DFT results

1. Ti$_2$Ta$_3$W$_2$N$_8$ (P6$_3$/mmc, No. 194): r2SCAN meta-GGA formation enthalpy -1.06 eV atom⁻¹
2. Pd$_2$AuGaO$_5$ (P2$_1$/m, No. 11): r2SCAN meta-GGA formation enthalpy -0.86 eV atom⁻¹
3. Nd2Zr2O7 (Fd-3m): r2SCAN meta-GGA formation enthalpy -3.75 eV atom⁻¹; vs lab value: formation enthalpy -967.24 kcal/mol (298 K)
4. LaInOSe$_2$ (Aem2, No. 39): r2SCAN meta-GGA formation enthalpy -2.05 eV atom⁻¹
5. IrAu2Zn6 (C2/m): r2SCAN meta-GGA formation enthalpy -0.24 eV atom⁻¹
6. Ga$_2$PBi (I$\bar{4}$2d, No. 122): r2SCAN meta-GGA formation enthalpy -0.22 eV atom⁻¹
7. Y$_2$Si$_2$O$_7$ (Fd$\bar{3}$m, No. 227): revTPSS (remark: doubtful: it includes the strain energy of another functional's geometry) formation enthalpy -3.19 eV atom⁻¹
8. B33 HfPt (Cmcm, No. 63): PET-MAD (a learned potential that was trained on r2SCAN), at its own relaxed structure and not DFT's formation enthalpy -1.22 eV atom⁻¹; vs lab value: formation enthalpy -226 kJ/mol (experimental value quoted from Gachon et al.)
9. MoWSi4 (P4/nmm): revTPSS (remark: doubtful: it includes the strain energy of another functional's geometry) formation enthalpy -0.58 eV atom⁻¹
10. Rh2ZnAl (P4/mmm): r2SCAN meta-GGA formation enthalpy -0.86 eV atom⁻¹
11. BaAl2Si2O8 (P-3): r2SCAN meta-GGA formation enthalpy -3.32 eV atom⁻¹; vs lab value: BaAl2Si2O8 (phase not stated): formation enthalpy -4222.1 kJ/mol (298 K)
12. ZrGe$_2$ (Fddd, No. 70): OFR2 formation enthalpy -0.56 eV atom⁻¹
13. NaGeSb (P6$_3$mc, No. 186): MACE-MPA-0 (machine-learned potential) formation enthalpy -0.19 eV atom⁻¹
14. CsSc7In6Te14 (R-3): r2SCAN+rVV10 formation enthalpy -1.05 eV atom⁻¹
15. NaSrLaBr$_6$ (P3, No. 143): DFT (PBEsol) formation enthalpy -2.12 eV atom⁻¹
16. CuIn$_4$GaO$_8$ (F$\bar{4}$3m, No. 216): DFT (PBEsol) formation enthalpy -1.47 eV atom⁻¹
17. CsYP2Se6 (P312): r2SCAN+rVV10 formation enthalpy -0.91 eV atom⁻¹
18. CuGaCr4Te8 (F-43m): r2SCAN+rVV10 formation enthalpy -0.42 eV atom⁻¹
19. AlIrF$_6$ (R$\bar{3}$, No. 148): mBEEF formation enthalpy -2.55 eV atom⁻¹
20. LaPd4Ga (Cmmm): TM (remark: doubtful: it includes the strain energy of another functional's geometry) formation enthalpy -0.77 eV atom⁻¹
21. ZnZrTe3 (C2/m): r2SCAN+rVV10 formation enthalpy -0.73 eV atom⁻¹
22. Lu$_2$FeCoC$_2$ (Pmmm, No. 47): DFT (PBEsol) formation enthalpy -0.33 eV atom⁻¹
23. kagome metal CsTi$_3$Bi$_5$: r2SCAN+rVV10, corrected for spin-orbit coupling formation enthalpy -0.38 eV atom⁻¹
24. NaYBe$_{13}$Se$_{15}$ (P$\bar{6}$c2, No. 188): HSE06 hybrid DFT formation enthalpy -0.55 eV atom⁻¹